First-principles data

| crystal | case | functional | mean atomic volume [Å³/atom] | experiment |
|---|---|---|---|---|
| titanium nitride | 3 GPa | PW91 | 9.5 | TiN (Fm-3m) at ambient pressure: volume = 9.49 Å³/atom (diffraction) |